Formation energy, by material and method

vacancy-ordered double perovskite Cs2TiBr6: calculated: DFT-HSE06 -1.736 eV/atom; DFT-r2SCAN -1.759 eV/atom; DFT-PBE -1.544 eV/atom; PET-OMat-S+D3(BJ) (machine-learned potential) -1.812 eV/atom; DFT-PBEsol -1.69 eV/atom | experiment: -1553 kJ/mol, or -1.788 eV/atom (formation enthalpy)
Zn2P2O7 (C2/c): calculated: DFT-HSE06 -2.108 eV/atom; DFT-PBEsol -2.033 eV/atom; DFT-r2SCAN -2.182 eV/atom; r2SCAN+rVV10 -2.225 eV/atom | experiment: -600 kcal/mol, or -2.365 eV/atom (formation enthalpy, single crystal, 298.15 K)
monoclinic Li3AlF6: calculated: DFT-r2SCAN -3.476 eV/atom | experiment: -3384 kJ/mol, or -3.507 eV/atom (formation enthalpy, 298 K, NIST-JANAF thermochemical tables)
MgCO3·3H2O (P21/c): calculated: r2SCAN+rVV10 -1.482 eV/atom | experiment: -1977.3 kJ/mol for MgCO3(H2O)3, or -1.4638 eV/atom (formation enthalpy, nesquehonite, 298 K)
Tl2SeO4 (Pnma): calculated: optB86b-vdW -0.882 eV/atom; DFT-HSE06 -0.818 eV/atom; DFT-r2SCAN -0.908 eV/atom; vdW-DF-cx -0.832 eV/atom; rev-vdW-DF2 -0.874 eV/atom | experiment: -635.8 kJ/mol, or -0.9414 eV/atom (formation enthalpy, 298.15 K, solubility measurements)
Ca3Sb2 (P-3m1): calculated: DFT-r2SCAN -1.198 eV/atom; DFT-HSE06 -1.121 eV/atom; r2SCAN+rVV10 -1.187 eV/atom; r2SCANh -1.23 eV/atom | experiment: -728 kJ/mol, or -1.51 eV/atom (formation enthalpy, La2O3 type (D5_2), 298 K); -728 kJ/mol, or -1.509 eV/atom (formation enthalpy, hexagonal, 298 K)
aragonite CaCO3 (Pnma): calculated: PBE0 -2.341 eV/atom; DFT-PBEsol -2.339 eV/atom; DFT-r2SCAN -2.433 eV/atom; DFT-PBE -2.251 eV/atom; DFT (LDA) -2.581 eV/atom | experiment: -1207 kJ/mol, or -2.502 eV/atom (formation enthalpy, orthorhombic)
SrZrO3 (Pnma): calculated: DFT-PBE -3.32 eV/atom; PBE0 -3.442 eV/atom; RPBE -3.107 eV/atom; DFT-r2SCAN -3.592 eV/atom; DFT (LDA) -3.659 eV/atom | experiment: -422.6 kcal/mol, or -3.665 eV/atom (formation enthalpy, 298 K); -1768 kJ/mol, or -3.664 eV/atom (formation enthalpy, orthorhombic perovskite, powder, 298.15 K, emf third-law analysis combined with binary oxide data)
monoclinic Sm2O3: calculated: DFT (LDA) -3.735 eV/atom; DFT-r2SCAN -3.716 eV/atom; DFT-HSE06 -3.536 eV/atom; revTPSS -3.425 eV/atom; DFT-PBEsol -3.467 eV/atom | experiment: -1823 kJ/mol, or -3.779 eV/atom (formation enthalpy, monoclinic, 298 K)
kyanite (Al2SiO5): calculated: DFT-r2SCAN -3.207 eV/atom; DFT-PBEsol -3.03 eV/atom; DFT-PBE -2.9 eV/atom; SevenNet-l3i5 (machine-learned potential) -2.927 eV/atom; PBE0 -3.074 eV/atom | experiment: -2594.3 kJ/mol, or -3.361 eV/atom (formation enthalpy, kyanite, 298 K); -2589.5 kJ/mol, or -3.3548 eV/atom (formation enthalpy, kyanite, 298 K)
Bi6GeTe10 (R-3m): calculated: r2SCAN+D3(BJ) -0.238 eV/atom; PET-MAD-S 1.6+D3(BJ) (machine-learned potential) -0.261 eV/atom; r2SCAN+rVV10 -0.24 eV/atom; rev-vdW-DF2 -0.21 eV/atom | experiment: -312.8 kJ/mol, or -0.1907 eV/atom (formation enthalpy, powder, 298 K, EMF of concentration cells)
C14 YOs2: calculated: RPBE -0.29 eV/atom; HSEsol -0.271 eV/atom; DFT (LDA) -0.295 eV/atom; PBE0 -0.274 eV/atom; DFT-r2SCAN -0.332 eV/atom | experiment: -74.4 kJ/mol, or -0.257 eV/atom (formation enthalpy, powder, direct synthesis calorimetry at 1473 K)